First-principles data

NaNO3 (P-1) was studied in r2SCAN, where its density equals 2.22 g cm⁻³ and its cohesive energy (E_coh) equals 3.85 eV per atom. In experiments on NaNO3 (R-3c), the density is 2260 kg/m³, or 2.26 g/cm³ (solid) and the cohesive energy is 1795.4 kJ/mol (298 K).

Within PBE, tetragonal PbTiO3 (P4mm) (at 20 GPa) is found to have an atomic volume of 11.4 Å3/atom. Measurements on PbTiO3 (P4mm) at ambient pressure find a volume of 12.67 Å³/atom (158 K, diffraction).

Within PBEsol, from the optical spectrum, KIr2P2 (I4/mmm) (wavelength: 633, thickness: 10) is found to have a Drude plasma energy ħω_p of 3.52 eV.

Mn2VF6 (P42/mnm) was studied in r²SCAN+U, where its maximum atomic magnetic moment μ_max equals 4.26 μ_B, its spontaneous magnetization equals 0.00 T and its energy by which FM order is favored over the best competing order equals -11.7 meV per magnetic atom.

Within HSE06, In2TiOF4 (Pnma) is found to have a calculated VBM–CBM gap of 2.40 eV.

(C3H7ON)(CH4ON2)3 (P-1) was studied in r²SCAN+rVV10, where its density equals 1.32 g cm⁻³, its signed distance to the hull of all other phases (positive above) equals 56 meV atom⁻¹ and its cohesive energy (E_coh) equals 4.25 eV per atom.

KNa2AuO2 (Pnnm) was studied in HSE06, where its calculated minimum direct band gap equals 3.61 eV.

PrPdSn (Pnma) was studied in r2SCAN, where its density equals 8.47 g cm⁻³, its signed distance to the hull of all other phases (positive above) equals -43 meV atom⁻¹ and its density of states at the Fermi level equals 0.65 per eV per atom.

NaSrP (F-43m) was studied in r²SCAN+rVV10, where its net magnetic moment μ equals 0.00 μ_B/atom.

PuAl4 (Imma) was studied in r2SCAN, where its atomic volume equals 18.8 Å3/atom.

Within PBE, fluorite-type AuGa2 is found to have a density of states N(E) averaged over approximately EF ± 0.4 eV of 0.325 states/eV per atom.

KMnS2 (C2/c) was studied in PBE, where its net magnetic moment μ equals 0.50 μ_B/atom.

Ti (P6/mmm) ((11-20) biaxial strain, ε = +0.8%) was studied in LDA (remark: without LO-TO splitting), where its highest Γ-point phonon frequency equals 221 1/cm.

C (Fd-3m) (+1.6% uniaxial strain along [001]) was studied in PBE+D2, where its calculated VBM–CBM gap equals 3.90 eV. Experimentally, unstrained C (diamond II, Fd-3m) has a band gap of 5.47 eV.

Within r²SCAN+rVV10, the (10-10) Na2PtC2 surface (P-3m1) is found to have a surface ionisation energy of 2.96 eV.

Within PBEsol, KNa2Sb (Fm-3m) (at 1.5 GPa) is found to have a frequency of the lowest Γ-point optical mode (negative values denote imaginary frequencies) of 105.4 1/cm, an average lattice thermal conductivity at room temperature of 2.002 W/(m K) and a directionally averaged lattice thermal conductivity at room temperature without isotope scattering of 2.006 W/(m K).

Within r2SCAN, Mn2Ni4InSn (I41/amd) is found to have a maximum atomic magnetic moment μ_max of 3.85 μ_B, a spontaneous magnetization of 0.98 T, a Fermi-level spin polarization magnitude of 35 % and an energy by which FM order is favored over the best competing order of 73 meV per magnetic atom.

KInBr3 (R-3) was studied in optB86b-vdW, where its net magnetic moment μ equals 0.00 μ_B/atom.

Cs3LuCl6 (P21/c) was studied in PBE, where its density equals 3.33 g cm⁻³, its signed distance to the hull of all other phases (positive above) equals 9 meV atom⁻¹ and its cohesive energy (E_coh) equals 3.68 eV per atom.

InZrTe2 (P-6m2) was studied in r2SCAN, where its atomic volume equals 29.4 Å3/atom.

Within PET-OMat-S (machine-learned potential), Cs2Ba3Sr3 (R3m) (+2% uniaxial strain along [0001], other dimensions held) is found to have an energy relative to the unstrained structure of 1.430 meV atom⁻¹ and a uniaxial stress (+ tensile, − compressive) of 0.336 GPa.

FeAs2P2 (C2221) was studied in PBE, where its calculated VBM–CBM gap equals 0.50 eV.

MgThN2 (P63/mmc) was studied in r2SCAN, where its density equals 8.45 g cm⁻³ and its cohesive energy (E_coh) equals 5.57 eV per atom.

Within r2SCAN, SrS4O13 (C2/c) is found to have an optical dielectric constant of 2.35.